First-principles data

orthorhombic UMoC2 [Pnma] by HISS -> density of states within about 0.4 eV of the Fermi energy 0.437 states/eV per atom
trigonal Ag3ZnAl6 [P-3m1], neutral point defect Al_Ag (site 2 of 2), 40-atom supercell by DFT-HSE06 -> density of states within about 0.4 eV of the Fermi energy 0.279 states/eV per atom
rhombohedral W3P2N [R32] by DFT-r2SCAN -> density of states within about 0.4 eV of the Fermi energy 0.494 states/eV per atom, enthalpy of mixing ΔH_mix from the P-6m2 end members WN and WP 230.6 meV/atom
pyrochlore Lu2V2O7 by r2SCAN+SOC -> density of states within about 0.4 eV of the Fermi energy 0.232 states/eV per atom, largest single-site spin moment (m_max) 1.017 Bohr magnetons, maximum on-site orbital magnetic moment (absolute value) 0.018 Bohr magnetons; vs experiment: ordered moment = 0.97 μB (powder, for V, 5 K, SQUID saturation moment per V)
tetragonal Ca2Ni4ZnP3 [P-4m2], neutral point defect V_P (5-fold site), 30-atom supercell by DFT-r2SCAN -> density of states within about 0.4 eV of the Fermi energy 0.469 states/eV per atom
tetragonal ZrSe [P4/nmm] by DFT-HSE06 -> density of states within about 0.4 eV of the Fermi energy 0.476 states/eV per atom, highest Γ-point phonon frequency of the simulation cell 239.8 cm-1
orthorhombic MgAgPdZn [Pmmm] by LDA (VWN) -> density of states within about 0.4 eV of the Fermi energy 0.349 states/eV per atom
orthorhombic La2Cu2O5 [Pbam], biaxially strained by -1.2% in the (001) plane by BEEF-vdW -> density of states within about 0.4 eV of the Fermi energy 0.245 states/eV per atom
tetragonal Ca2As [I4/mmm] by DFT-r2SCAN -> density of states within about 0.4 eV of the Fermi energy 0.220 states/eV per atom, highest Γ-point phonon frequency of the simulation cell 279.7 cm-1
HfTiVSe6, neutral Se vacancy (next to 2 Hf and 1 Ti) in a sheet, 27-atom cell by DFT-PBEsol -> density of states within about 0.4 eV of the Fermi energy 0.407 states/eV per atom, degree of spin polarisation around E_F 43.76 %, M_tot per cell 4.911 Bohr magnetons, largest single-site spin moment (m_max) 1.303 Bohr magnetons
trigonal SnZr3STe7 [P3m1], biaxially strained by -2.4% in the (0001) plane by MS-PBEl -> density of states within about 0.4 eV of the Fermi energy 0.338 states/eV per atom
D019 Fe3Sn [P63/mmc], Cr substituting for Fe, 1 in 18 by DFT-HSE06 -> density of states within about 0.4 eV of the Fermi energy 0.319 states/eV per atom, degree of spin polarisation around E_F -21.49 %, M_tot per cell 54.42 Bohr magnetons, largest single-site spin moment (m_max) 3.685 Bohr magnetons